r2SCAN gives ZnTi [No. 123] a volume of 15.4 Å³/atom.

PBEsol gives Pb4SSe2Te [C2/m] (-0.75% biaxial strain in the (001) plane) a volume of 28.6 Å³/atom.

r2SCAN predicts that LuNiBC [P4/nmm] has a volume of 11.3 Å³/atom.

MACE-MPA-0 (machine-learned potential) predicts that Sn₂CdPb₃Se₆ [No. 38] has a volume of 28.5 Å³/atom.

r²SCAN+rVV10 gives ordered Ta₀.₅Nb₀.₅Sb [No. 12] a volume of 21.2 Å³/atom.

PBEsol gives Al₆NiRh₃Co₂ [No. 6] a volume of 12.3 Å³/atom.

rev-vdW-DF2 gives In4TeSeS2 [P1] (Cm order with 30% unlike pairs) a volume of 29.9 Å³/atom.

Measurements on K2PtF6 (P-3m1) find a volume of 14.81 Å³/atom (diffraction). r2SCAN gives potassium hexafluoroplatinate (K₂PtF₆) [No. 164] a volume of 14.7 Å³/atom.